Computed values

BaMg2Bi2 in P-3m1 by DFT-PBEsol => a-axis lattice constant 4.853 angstrom, lattice parameter c 8.165 angstrom, crystallographic density Dx 6.023 g/cm³, ⟨dNN⟩ 3.069 angstrom; vs observed: a = 4.86, c = 8.22 Å (diffraction), density 5.95 g/cm³ (Al2CaSi2 type, X-ray density)
rhombohedral GeTe, at 4.5 GPa by DFT-PBEsol => a-axis lattice constant 4.077 angstrom, lattice parameter c 10.08 angstrom, crystallographic density Dx 6.877 g/cm³, ⟨dNN⟩ 2.810 angstrom, minimum first-shell distance around Ge 2.810 angstrom, longest Ge bond length in the first coordination shell 2.978 angstrom; vs observed: GeTe (R3m) at ambient pressure: a = 4.162, c = 10.672 Å (polycrystal, 295 K, XRD), density 6.14 g/cm³
PbSb2O6-type CaSb2O6 in P-31m by DFT-r2SCAN => a-axis lattice constant 5.257 angstrom, lattice parameter c 5.031 angstrom, crystallographic density Dx 5.235 g/cm³, ⟨dNN⟩ 2.039 angstrom, separation of the closest pair of atoms 1.993 angstrom; vs observed: a = 5.241, c = 5.022 Å
bromargyrite (AgBr) by DFT-PBEsol => a-axis lattice constant 5.673 angstrom, crystallographic density Dx 6.833 g/cm³, ⟨dNN⟩ 2.836 angstrom; vs observed: a = 5.77 Å (sodium chloride structure, 298 K), density 6.474 g/cm³ (bromyrite)
CsCl-type RuAl by DFT-PBEsol => a-axis lattice constant 2.976 angstrom, crystallographic density Dx 8.069 g/cm³, ⟨dNN⟩ 2.577 angstrom; vs observed: a = 2.992 Å (diffraction), density 7.95 g/cm³ (B2)
KBiPb2O6 in I-42m by DFT-r2SCAN => a-axis lattice constant 5.848 angstrom, average Pb-site bond length (6 nearest neighbors) 2.167 angstrom
SrAlGeH in P3m1 by DFT-PBEsol => a-axis lattice constant 4.230 angstrom, lattice parameter c 4.834 angstrom, crystallographic density Dx 4.173 g/cm³, ⟨dNN⟩ 2.121 angstrom, minimum first-shell distance around Sr 2.484 angstrom, longest Sr bond length in the first coordination shell 2.484 angstrom; vs observed: a = 4.242 Å (295 K, powder X-ray diffraction)
cubic perovskite CsCdCl3 by DFT-r2SCAN => a-axis lattice constant 5.260 angstrom, crystallographic density Dx 4.013 g/cm³, ⟨dNN⟩ 2.848 angstrom; vs observed: a = 5.2 Å (diffraction); CsCdCl3 (P63/mmc): density 3.96 g/cm³ (single crystal, measured density)
cubic perovskite SrHfO3, at 4.5 GPa by DFT-r2SCAN => a-axis lattice constant 4.085 angstrom, crystallographic density Dx 7.654 g/cm³, ⟨dNN⟩ 2.212 angstrom, average Hf-site bond length (6 nearest neighbors) 2.042 angstrom; vs observed: SrHfO3 (E2_1 (perovskite type), Pm-3m) at ambient pressure: a = 4.08 Å (listed as cubic, diffraction); SrHfO3 (perovskite) at ambient pressure: density 7.74 g/cm³ (from unit-cell volume)
L12 Pt3Sn in #221, at 3 GPa by DFT-PBEsol => a-axis lattice constant 3.990 angstrom, crystallographic density Dx 18.41 g/cm³, ⟨dNN⟩ 2.821 angstrom, minimum first-shell distance around Sn 2.821 angstrom, longest Sn bond length in the first coordination shell 2.821 angstrom, volume strain εV -1.249 %; vs observed: Pt3Sn (L1_2, Pm-3m) at ambient pressure: a = 4.01 Å (298 K)
scheelite-type BaMoO4 in I41/a by DFT-PBEsol => a-axis lattice constant 5.576 angstrom, lattice parameter c 12.61 angstrom, crystallographic density Dx 5.036 g/cm³, ⟨dNN⟩ 1.932 angstrom, average distance from Ba to its 8 nearest neighbors 2.734 angstrom; vs observed: a = 5.585, c = 12.829 Å (powder XRD), density 5.01 g/cm³ (tetragonal, 298 K)
hexagonal ordered Hf0.75Zr0.25N in #187 by DFT-PBEsol => a-axis lattice constant 3.136 angstrom, lattice parameter c 10.81 angstrom, crystallographic density Dx 12.31 g/cm³, ⟨dNN⟩ 2.255 angstrom